Computed values

Crystal, Space group, Theory, Result, lab value
Ti2FeRhSb2, R3m, r2SCAN, density 7.48 g/cm³; energy above competing phases 21 meV/atom; cohesive energy 4.73 eV/atom; states at Fermi level 0.34 per eV per atom, -
H|Ge1Si1|H at +1% strain with 8.4×10¹² holes per cm², -, "Quantum ESPRESSO (PBE, charged gate)", Stark shift of the gap 21 meV; gate voltage -0.698 V; capacitance-equivalent thickness 1.72 nm, -
antifluorite Li2Te, -, PBE, calculated smallest direct gap 3.268 eV, -
matlockite-type BaBrF, -, an optimally tuned hybrid with spin-orbit coupling, calculated band gap 7.62 eV, band gap = 8.3 eV (excitation spectrum threshold)